Formula & Symmetry & System & Method & Remark & Result & experiment \\
\hline
C$_{18}$H$_{20}$CoN$_4$O$_6$ & P$\bar{1}$ & - & r²SCAN+rVV10 & - & minimum hydrogen–oxygen bond distance d$_{min}$ 0.98 Å; minimum nitrogen–hydrogen bond distance d$_{min}$ 1.02 Å; minimum hydrogen–carbon bond distance d$_{min}$ 1.08 Å; minimum carbon–oxygen bond distance d$_{min}$ 1.26 Å; minimum nitrogen–carbon bond distance d$_{min}$ 1.32 Å; minimum cobalt–oxygen bond distance d$_{min}$ 2.08 Å & - \\
Mg$_3$HgZn$_2$Te$_6$ & P3m1 & - & PBEsol & - & average electron effective mass 0.09 m0 & - \\
PdZn$_4$ & I4/m & - & r²SCAN & - & cell volume per atom 14 Å³/atom & - \\
NiB (010)/AlGaAs$_2$ (100) [zincblende (110)] contact & - & - & r²SCAN+rVV10 with HSE06 band edges & this method failed a lab check: a barrier's change between two metals on one substrate & electron injection barrier 1.31 eV; hole injection barrier 0.44 eV & - \\
ScCo$_6$Ge$_6$ & P6/mmm & (10$\bar{1}$1) surface, 7.5 Å slab & HSE06 & - & density of states within about 0.2 eV of the Fermi energy 0.409 states/eV per atom & - \\
CsRb2UF6 & R3 & - & r²SCAN+U & - & minimum uranium–fluorine bond distance d$_{min}$ 2.33 Å; minimum rubidium–fluorine bond distance d$_{min}$ 2.73 Å; minimum cesium–fluorine bond distance d$_{min}$ 2.92 Å & - \\
BaCoNi$_3$O$_8$ & R$\bar{3}$m & - & CHGNet 0.3.0 (machine-learned potential) & - & single-crystal elastic constant C44 8.24 GPa; Poisson's ratio (Hill) 0.370; longitudinal sound velocity v$_l$ (polycrystalline) 4.550 km/s; S-wave velocity of the polycrystalline material 2.066 km/s; Debye temperature (elastic) 291.1 K & - \\
LaPd$_2$Ge$_2$ & I4/mmm & - & r²SCAN & - & width of the hyperbolic frequency range 0.00 eV; average interband dielectric loss factor ε″ over the 800–2500 nm band 22 & - \\
Sr$_3$AlSb$_3$ & Cmce & neutral V$_{Sb}$ center, 8f site at (0, 0.21, 0.39), Sb-rich conditions & r²SCAN+rVV10 & - & E$_f$ 3.0 eV & - \\
scheelite-type CaMoO4 & I41/a & -1.5% uniaxial strain along [110] & GLLB-SC & - & theoretical energy gap 5.7 eV & unstrained CaMoO4 (I41/a): band gap 3.87 eV (powder, optical band gap) \\
CaY$_3$In$_4$ & R$\bar{3}$m & - & r²SCAN & - & cell volume per atom 27 Å³/atom & - \\
Sc3Ag2 & I4/mmm & - & r²SCAN & - & spectral reflectance R(λ) at 450 nm 40 %; spectral reflectance R(λ) at 550 nm 48 %; spectral reflectance R(λ) at 633 nm 50 %; spectral reflectance R(λ) at 650 nm 49 % & - \\